In experiments on LiCoO2 (R-3m), the shear modulus is 80 GPa (pulse-echo ultrasound) and the Young's modulus is 191 GPa (nanoindentation). PBEsol gives layered lithium cobaltate a directionally averaged hole effective mass (harmonic mean) of 3.769 mₑ, a Hill-averaged shear modulus G$_{H}$ of 92.12 GPa, an E$_{Hill}$ of 232.0 GPa, a single-crystal elastic constant C11 of 370.1 GPa, a single-crystal elastic constant C12 of 113.9 GPa and a single-crystal elastic constant C13 of 76.25 GPa.
PBE gives HfSnSi2O8 in I-4m2 a directionally averaged hole effective mass (harmonic mean) of 2.349 mₑ.
phonons alone in r2SCAN, at 300 K gives TiScN$_{2}$ in R$\bar{3}$m a mean free path of conduction electrons at 300 K with the r2SCAN meta-GGA of 6.8 nm.
r2SCAN+rVV10 predicts that RbBiMgPdO6 in P312 has a G-modulus of 27 GPa and a modulus of elasticity of 68 GPa.
PBEsol gives an As substitutional on C (site 3 of 6) in TaSiC$_{2}$ in P3m1 (1 in 18) a D(E) averaged from about 0.4 eV below to about 0.4 eV above E$_{F}$ of 0.331 states/eV per atom.
r2SCAN+rVV10 with independent particles and r2SCAN+rVV10's gap predicts that SnKAs in P6$_{3}$mc has an independent-particle electronic dielectric constant of 9.69 and a polarization anisotropy of the absorption onset of 0.65 eV.
r2SCAN+rVV10 predicts that PrAl3C3 in P6_3/mmc has an atomic volume of 13.2 Å3/atom.
PBEsol predicts that Pd in Fm$\bar{3}$m (-2% biaxial strain in the (001) plane) has an in-plane ρ$_{0}$ × λ (⊥ c) of 3.866 10⁻¹⁶ Ω m², a ρ$_{0λ}$ along c of 3.984 10⁻¹⁶ Ω m², an energy relative to the unstrained structure of 6.488 meV per atom and an average in-plane stress (tensile positive) of -3.661 GPa.
r2SCAN+U gives TcMn$_{2}$NiO$_{6}$ in P2$_{1}$/c a mass per unit volume of 5.85 g cm⁻³, a ΔE vs. competing phases of 113 meV per atom and a density of states at the Fermi level of 0.30 per eV per atom.
r2SCAN gives Ga$_{2}$KF$_{7}$ in I4/mmm a mass per unit volume of 4.56 g cm⁻³ and a cohesive energy (E$_{coh}$) of 4.10 eV atom⁻¹.
r2SCAN+U predicts that V$_{3}$FeO$_{6}$ in R3 has a mass per unit volume of 4.99 g cm⁻³ and a ΔE vs. competing phases of 8 meV per atom.
r2SCAN, of the electrons alone, at long wavelengths predicts that α-NaFeO2-type SrHfN2 in R-3m has a linear birefringence of 0.149 and an index of refraction (n) of 2.935.